| Compound | Space group | System | Functional | Result | expt. |
|---|---|---|---|---|---|
| CdZnTe₂ | R3m | -3% biaxial strain in the (0001) plane | HSE06@PBE | computed lowest direct band-gap energy E_dir 1.560 eV | - |
| MgZn₂In₂O₆ | R3m | - | HSE06 | computed lowest direct band-gap energy E_dir 2.717 eV | - |
| Tl₂NbO₃F | I4mm | - | DSH | computed lowest direct band-gap energy E_dir 4.413 eV | - |
| C₆H₃I₃ | P2₁2₁2₁ | at 4.5 GPa | HSE06+D3 | computed lowest direct band-gap energy E_dir 3.622 eV | - |
| CdZnSe2 | P-4m2 | -1% biaxial strain in the (001) plane | HSE06 | computed lowest direct band-gap energy E_dir 1.812 eV | unstrained CdZnSe2 (alloy, F-43m): band gap = 2.1 eV (experimental value quoted from Adachi's 2009 compilation) |
| In₂BP₃ | I4̄m2 | - | r²SCAN | computed lowest direct band-gap energy E_dir 0.571 eV | - |
| Tl₄CdHgSi₂Se₈ | P4̄2m | - | SOGGA11-X | computed lowest direct band-gap energy E_dir 2.900 eV; median optical transition energy 6.557 eV | - |
| monoclinic Ga2S3 | Cc | +2.4% biaxial strain in the (001) plane | HSE06 | computed lowest direct band-gap energy E_dir 2.950 eV; orientationally averaged effective hole mass (harmonic average) 1.000 m₀; elastic strain energy 2.898 meV atom⁻¹; ⟨σ∥⟩ (tension positive) 1.002 GPa | unstrained Ga2S3 (α, monoclinic, Cc): optical gap = 3.44 eV |
| alpha-Zn2V2O7 | C2/c | - | r²SCAN0 | computed lowest direct band-gap energy E_dir 5.392 eV | - |
| CaMg₂BiAs | P3m1 | - | HSE06 | computed lowest direct band-gap energy E_dir 1.177 eV | - |
| LaAgMo₂O₈ | I4̄ | -1.5% biaxial strain in the (001) plane | HSE06 | computed lowest direct band-gap energy E_dir 3.986 eV | - |
| COS | R3m | at 4.5 GPa | r²SCAN+D3(BJ) | computed lowest direct band-gap energy E_dir 4.584 eV | - |
| InN | P42/mnm | -1% biaxial strain in the (001) plane | B3PW91 | computed lowest direct band-gap energy E_dir 1.138 eV | unstrained InN (P63mc): band gap = 0.7 eV (approximate) |
| Bi₂PbSnO₆ | R3̄ | - | evGW@r²SCAN | computed lowest direct band-gap energy E_dir 2.884 eV | - |
| LaSc₂InN₄ | I4/mmm | - | evGW@r²SCAN | computed lowest direct band-gap energy E_dir 1.218 eV | - |
| BAl₃P₄ | Amm2 | - | GW (G0W0@HSE06) | computed lowest direct band-gap energy E_dir 2.108 eV | - |